Simulation summary

Compound	Symmetry	Case	Method	Remark	Result	expt.
Sn$_2$Ti	Fddd	-	PBEsol	-	N(E) within ~0.4 eV of E$_F$ 0.754 states/eV per atom	-
ZrHf$_3$C$_2$N$_2$	P4mm	-	r²SCAN+rVV10	doubtful: the k-mesh, or the interpolation on it, may be too coarse	N(E) within ~0.4 eV of E$_F$ 0.179 states/eV per atom	-
B$_6$P$_3$BiSb$_2$	P3m1	-	PBEsol	-	N(E) within ~0.4 eV of E$_F$ 0.066 states/eV per atom; G$_{Hill}$ 94.42 GPa; Hill Young's modulus E$_H$ 225.5 GPa; elastic constant C$_{11}$ 250.4 GPa; elastic constant C$_{12}$ 65.03 GPa; elastic constant C$_{13}$ 42.53 GPa	-
Ge$_3$Sn$_4$	R3m	-	TASK	-	N(E) within ~0.4 eV of E$_F$ 0.051 states/eV per atom	-
Ti$_2$NbZr$_3$Ge$_4$	Amm2	-	TPSS	-	N(E) within ~0.4 eV of E$_F$ 0.760 states/eV per atom	-
WTi$_2$C$_2$	R3m	-	BEEF-vdW	-	N(E) within ~0.4 eV of E$_F$ 0.348 states/eV per atom	-
Pt$_6$Ba$_2$GeAs	R$\bar{3}$m	P dopant on an As site, 1 in 4	r²SCAN-L	-	N(E) within ~0.4 eV of E$_F$ 0.381 states/eV per atom	-
VNbC	P3m1	S dopant on a C site (next to 6 V), 1 in 12	r²SCAN+SOC	-	N(E) within ~0.4 eV of E$_F$ 0.536 states/eV per atom	-
Mo$_2$SrGe$_2$C	P4/mmm	-	r2SCAN	-	N(E) within ~0.4 eV of E$_F$ 0.448 states/eV per atom; maximum phonon frequency at Γ (simulation cell) 697.1 cm-1	-
MnHf$_3$Sc$_3$TeSe	P$\bar{6}$	spins ferromagnetic	r2SCAN	-	N(E) within ~0.4 eV of E$_F$ 0.730 states/eV per atom; spin polarization near the Fermi level -4.05 %; largest local magnetic moment (spin contribution) 1.981 μ_B	-
NiBaGe$_2$	P2$_1$/m	-	N12	-	N(E) within ~0.4 eV of E$_F$ 0.616 states/eV per atom	-
VPtSe3Te	C2/m	-	SOGGA	-	N(E) within ~0.4 eV of E$_F$ 0.570 states/eV per atom; spin polarization near the Fermi level 46.44 %; largest local magnetic moment (spin contribution) 1.361 μ_B	-
Ge3Bi2Se6	R3m	at 1 GPa	r²SCAN+rVV10	-	N(E) within ~0.4 eV of E$_F$ 0.176 states/eV per atom	-
Zr2Pt2Se5Te3	Pm	+1.6% uniaxial strain along [100]	rev-vdW-DF2	-	N(E) within ~0.4 eV of E$_F$ 0.289 states/eV per atom; strain energy 1.453 meV/atom; stress along the uniaxial loading direction (positive for tension) 1.175 GPa	-
AuPt	P4/nmm	-	r2SCAN	-	N(E) within ~0.4 eV of E$_F$ 0.804 states/eV per atom	-
Sn$_2$CuSb$_3$	Cc	-	r2SCAN	-	N(E) within ~0.4 eV of E$_F$ 0.119 states/eV per atom	-
Zr6FeSb2	P-62m	Ti substituting for Zr (13-fold site), 8.33% Ti	optB88-vdW	-	N(E) within ~0.4 eV of E$_F$ 1.005 states/eV per atom	-
1T-TiSe$_2$	P$\bar{3}$m1	-	r2SCAN	-	N(E) within ~0.4 eV of E$_F$ 0.307 states/eV per atom	-
Hf4ZrS9Te	P3m1	+3% uniaxial strain along [11-20]	HSE06+D3(BJ)	-	N(E) within ~0.4 eV of E$_F$ 0.148 states/eV per atom; strain energy 7.928 meV/atom; stress along the uniaxial loading direction (positive for tension) 3.833 GPa	-
MoRuSi$_4$C$_6$	P3m1	-	TPSS	-	N(E) within ~0.4 eV of E$_F$ 0.274 states/eV per atom	-
V$_2$MgO$_4$	P3m1	-	MS0	doubtful: the cell isn't fully relaxed	N(E) within ~0.4 eV of E$_F$ 0.422 states/eV per atom; spin polarization near the Fermi level 99.99 %; largest local magnetic moment (spin contribution) 1.940 μ_B	V2MgO4 (tetragonally distorted spinel, I-4m2): ordered moment = 0.47 μB (for V, neutron diffraction)
Cu$_2$Zr$_2$P$_3$	P$\bar{1}$	-	HSE06	-	N(E) within ~0.4 eV of E$_F$ 0.286 states/eV per atom	-
MnFeSn	Pnma	-	vdW-DF	-	N(E) within ~0.4 eV of E$_F$ 0.791 states/eV per atom; spin polarization near the Fermi level -39.53 %; largest local magnetic moment (spin contribution) 3.341 μ_B	-
SnMnSr$_3$O$_7$	I4mm	-	r²SCAN+rVV10	not the ground state	N(E) within ~0.4 eV of E$_F$ 0.287 states/eV per atom; spin polarization near the Fermi level 16.66 %; largest local magnetic moment (spin contribution) 2.612 μ_B	-